First-principles data

* Zr₂Al₃ (Fdd2): PET-MAD corrected by r2SCAN, by thermodynamic integration temperature of fusion (T_fus) 1952 K, enthalpy of fusion from a DFT-corrected potential 142.5 kJ/mol, volume change on melting (DFT-corrected potential) 5.2 %; vs experiment: melting point 1868 K (incongruent)
* Nb₅Sb₄ (I4/m): PET-MAD corrected by r2SCAN, by thermodynamic integration temperature of fusion (T_fus) 1800 K, enthalpy of fusion from a DFT-corrected potential 286.2 kJ/mol, volume change on melting (DFT-corrected potential) 5.5 %
* B2 PdIn: PET-MAD corrected by r2SCAN, by thermodynamic integration temperature of fusion (T_fus) 1172 K, enthalpy of fusion from a DFT-corrected potential 28.2 kJ/mol, volume change on melting (DFT-corrected potential) 9.3 %; vs experiment: melting point 1285 °C (CsCl type)
* MgCu2-type HoAl₂: PET-OMat corrected by r2SCAN, by thermodynamic integration temperature of fusion (T_fus) 1916 K, enthalpy of fusion from a DFT-corrected potential 101.7 kJ/mol, volume change on melting (DFT-corrected potential) 12.3 %; vs experiment: melting point 1803 K
* epsilon-NiIn: PET-OMat corrected by r2SCAN, by thermodynamic integration temperature of fusion (T_fus) 1248 K, enthalpy of fusion from a DFT-corrected potential 45.6 kJ/mol, volume change on melting (DFT-corrected potential) 2.7 %
* PtIn (P6₃/mmc): PET-MAD corrected by r2SCAN, by thermodynamic integration temperature of fusion (T_fus) 1231 K, enthalpy of fusion from a DFT-corrected potential 41.2 kJ/mol, volume change on melting (DFT-corrected potential) -1.2 %
* potassium magnesium trichloride (KMgCl3) (Pnma): PET-MAD corrected by r2SCAN+rVV10, by thermodynamic integration temperature of fusion (T_fus) 831 K, enthalpy of fusion from a DFT-corrected potential 47.5 kJ/mol, volume change on melting (DFT-corrected potential) 25.3 %; vs experiment: KMgCl3 (phase not stated): melting point 487 °C
* scheelite-type CaZnF₄: PET-MAD corrected by r2SCAN, by thermodynamic integration temperature of fusion (T_fus) 1015 K, enthalpy of fusion from a DFT-corrected potential 61.2 kJ/mol, volume change on melting (DFT-corrected potential) 5.0 %; vs experiment: melting point 796 °C
* Na₂Mg₃Cl₈ (R3̄m): PET-MAD corrected by r2SCAN+rVV10, by thermodynamic integration temperature of fusion (T_fus) 784 K, enthalpy of fusion from a DFT-corrected potential 124 kJ/mol, volume change on melting (DFT-corrected potential) 10.3 %